When GdZrF7 [P21] is calculated with r2SCAN+rVV10, the volume per atom is 15.5 Å³/atom. When Sr2Rh5B4 [Fmmm, no. 69] is calculated with r²SCAN, the volume per atom is 14.3 Å³/atom. As measured, it has a volume of 14.64 Å³/atom (diffraction). When In3Sb2 [P-3m1, no. 164] is calculated with HSE03, the volume per atom is 31.0 Å³/atom. When K2FeAlO4 [I-4, no. 82] is calculated with r2SCAN+U, the volume per atom is 15.1 Å³/atom. We ran DFT-LDA on nickel monosulfide (NiS) [Fm-3m, no. 225] and found that its volume per atom is 12.2 Å³/atom. Experiment gives NiS (R3m) a volume of 14.02 Å³/atom (diffraction). When MgAsSe3 [R-3, no. 148] is calculated with MACE-MPA-0+D3(BJ) (machine-learned potential), the volume per atom is 24.3 Å³/atom. When Ta5Sb4 [I4/m] is calculated with r²SCAN, the volume per atom is 21.1 Å³/atom. Experiment gives it a volume of 20.62 Å³/atom (293 K, diffraction). We ran GGA-PBEsol on Mg2ZnTe3 [Immm, no. 71] and found that its volume per atom is 24.8 Å³/atom. We ran r²SCAN on BaMg2F6 [P4/mmm, no. 123] and found that its volume per atom is 14.4 Å³/atom. When Ag2InGaSe4 [I-4, no. 82] is calculated with HSE06+D3, the volume per atom is 25.4 Å³/atom. When ErSF [P4/nmm, no. 129] is calculated with r²SCAN, the volume per atom is 15.7 Å³/atom. In experiments on ErSF (P4/nmm), the volume is 15.94 Å³/atom (diffraction). We ran r²SCAN on Ti2FeRh5B2 [P4/mbm] and found that its volume per atom is 12.5 Å³/atom. We ran r2SCAN+rVV10 on In2GaPuI6 [R3] and found that its volume per atom is 43.1 Å³/atom. We ran PET-OMat-S (machine-learned potential) on TaNb2Si6 [C222, no. 21] and found that its volume per atom is 14.8 Å³/atom. We ran optB88-vdW on 3R-Lu2CCl2 and found that its volume per atom is 20.0 Å³/atom. We ran r²SCAN on Na3ScTi2Se6 [C2/m, no. 12] and found that its volume per atom is 22.0 Å³/atom.